DFT results

compound, space group, system, method, remark, maximum zone-center phonon frequency (no LO-TO splitting) [cm^-1], observed
trigonal BaSWO₆, "P3, trigonal", -, SevenNet-0 (machine-learned potential), doubtful: it relaxed to a cell whose proportions differ from the given one's by over 8%; without LO-TO splitting, 908, -
rhombohedral FrFeF₆ (francium iron fluoride), "R3̄m, rhombohedral", -, DFT (PBEsol), without LO-TO splitting, 667, -
CdTl4Sb4Te, R3m, -, DFT (PBEsol), without LO-TO splitting, 154, -
cubic RhBiSe (rhodium bismuth selenide), "P2₁3, cubic", -, PET-MAD-S 1.6 (machine-learned potential), without LO-TO splitting, 217, -
cubic Nb-Cr-Mn compound Nb₂CrMn, "Fm3̄m, cubic", "+2% uniaxial strain along [001], other dimensions held", hybrid DFT (HSE06), without LO-TO splitting, 275, -
tetragonal Ni-Cu-Sn compound Ni₂CuSn, "I4̄m2, tetragonal", -, PET-OMat-S (machine-learned potential), without LO-TO splitting, 225, -
orthorhombic Cr₂SiO₄, "Fddd, orthorhombic", -, r²SCAN+U, without LO-TO splitting, 974, -
monoclinic In₄AlGaN₆ (indium aluminum gallium nitride), "Pm, monoclinic", +1% uniaxial strain along [100], hybrid DFT (HSE06), without LO-TO splitting, 690, -
rhombohedral BaRa₂In₃Si₃H₃, "R3, rhombohedral", -, DFT (PBEsol), without LO-TO splitting, 980, -
chalcopyrite ZnGeP2, I-42d, -0.5% biaxial strain in the (110) plane, hybrid DFT (HSE06), without LO-TO splitting, 406, unstrained ZnGeP2 (I-42d): highest zone-centre phonon 399 cm⁻¹ (optical phonon spectroscopy)
Zr2PtNi, P21/m, -, PET-OMat-S (machine-learned potential), without LO-TO splitting, 200, -
monoclinic LiSr₂LaSe₄ (lithium strontium lanthanum selenide), "P2/m, monoclinic", -, PET-OMat-S (machine-learned potential), without LO-TO splitting, 196, -
tetragonal Rh-Ni compound RhNi₃, "I4/mmm, tetragonal", on the lattice of CoNi3, DFT (PBEsol), without LO-TO splitting, 336, -
rhombohedral Ti-Co-Cu compound Ti₂Co₃Cu₂, "R3m, rhombohedral", -, SevenNet-l3i5 (machine-learned potential), without LO-TO splitting, 294, -
hexagonal KLuO₂ (potassium lutetium oxide), "P6₃/mmc, hexagonal", +6.75% shear strain between [1-100] and [11-20], hybrid DFT (HSE06), without LO-TO splitting, 512, -
tetragonal V-Mn-Fe compound V₃Mn₂Fe, "P4/mmm, tetragonal", -, MACE-MPA-0 (machine-learned potential), without LO-TO splitting, 303, -